First-principles data

[LDA] hexagonal diamond Sn (0001) surface (space group P6_3/mmc, hexagonal), hydrogen-terminated film, 3.8 Å thick: computed Eg^dir = 0.730 eV; vs lab value: bulk Sn (α, Fd-3m): band gap 0.0 eV (300 K)
[WC] cubic perovskite CsCdF3 (space group Pm-3m), +2% biaxial strain in the (001) plane: computed Eg^dir = 4.079 eV
[HSE06@PBE] hexagonal La2O3 (space group P-3m1, trigonal), biaxially strained by -2.4% in the (0001) plane: computed Eg^dir = 5.811 eV; vs lab value: La2O3 (C-form, Ia-3): optical gap 5.6 eV (film, onset of strong absorption, UV absorption edge)
[HSE06] wurtzite CdSe (space group P63mc): computed Eg^dir = 1.309 eV; vs lab value: band gap 1.74 eV (hexagonal)
[AM05] zinc cadmium sulfide (ZnCd3S4) (space group Cm, monoclinic), uniaxial strain ε = +2% along [001]: computed Eg^dir = 1.284 eV
[PBEsol] alpha-CaF2, biaxially strained by +3% in the (001) plane: computed Eg^dir = 6.968 eV; vs lab value: unstrained CaF2 (fluorite, Fm-3m): smallest direct gap 11.7 eV (single crystal, Γ15-Γ1 interband transition, above exciton peak, reflection spectra)
[r2SCAN] alpha-quartz SiO2 (space group P3_121, trigonal), biaxially strained by +2.4% in the (0001) plane: computed Eg^dir = 6.630 eV; vs lab value: unstrained SiO2 (P42/mnm): optical gap 8.75 eV (single crystal, 290 K, optical absorption threshold)
[PBEsol] cubic antiperovskite Ca3NSb, uniaxial strain ε = +0.8% along [001]: computed Eg^dir = 0.314 eV
[PW91] SnGe2Te3 (space group P-3m1), +1.5% uniaxial strain along [11-20] (remark: doubtful: the gap is so narrow that the bands may be crossed or inverted): computed Eg^dir = 0.096 eV
[PBE+D3(BJ)] zinc-blende GaSb (remark: doubtful: the gap is so narrow that the bands may be crossed or inverted): computed Eg^dir = 0.060 eV; vs lab value: band gap 0.7 eV (cubic, 300 K)
[WC] beryllium zinc sulfide (BeZnS2) (space group P3m1, trigonal), uniaxial strain ε = +3% along [0001]: computed Eg^dir = 2.784 eV
[GW (G0W0 from PBE)] antifluorite Li2Se, under uniaxial strain of +1.6% in the [001] direction, other dimensions fixed: computed Eg^dir = 5.013 eV
[LDA] ZrPtGe (space group F-43m): computed Eg^dir = 1.851 eV
[GW (G0W0 from PBE)] aluminum gallium nitride (Al2GaN3) (space group P-3m1, trigonal): computed Eg^dir = 5.189 eV; vs lab value: Al2GaN3 (alloy, P63mc): band gap 4.87 eV (film, optical transmittance and reflectance)
[r2SCAN] Be-Pt compound Be5Pt (space group F-43m, cubic) (remark: doubtful: the gap is so narrow that the bands may be crossed or inverted): computed Eg^dir = 0.796 eV
[HSE06@PBE] BaSb2O6 (space group P-31m, trigonal): computed Eg^dir = 4.814 eV
[PBE] Ca2ZnN2 (space group I4/mmm), at 16 GPa: computed Eg^dir = 1.053 eV; vs lab value: Ca2ZnN2 (crystalline Ca2ZnN2, I4/mmm) at ambient pressure: smallest direct gap 1.9 eV (powder)
[HSE06@PBE] delafossite AgInO2 (space group R-3m), at 20 GPa: computed Eg^dir = 2.943 eV; vs lab value: AgInO2 (3-layer polytype, R-3m) at ambient pressure: smallest direct gap 3.0 eV (powder, diffuse reflectance)
[HSE06] SnSi2O6 (space group C222, orthorhombic), at a pressure of 2 GPa: computed Eg^dir = 5.202 eV
[HSE06] indium scandium nitride (In2ScN3) (space group P-3m1, trigonal), constrained to the In2AlN3 lattice: computed Eg^dir = 2.828 eV
[HSEsol] delafossite CuInO2, at a pressure of 1.5 GPa: computed Eg^dir = 2.682 eV
[optB88-vdW] C (space group Fd-3m): computed Eg^dir = 5.665 eV; vs lab value: smallest direct gap 7.12 eV (diamond, natural diamond, onset of direct absorption, optical absorption)
[HSE06@PBE] alpha-Ga2O3 (0001) surface, 9.0 Å thick: computed Eg^dir = 4.639 eV; vs lab value: bulk Ga2O3 (corundum, R-3c): smallest direct gap 5.32 eV
[rVV10] rhombohedral NaN3: computed Eg^dir = 4.333 eV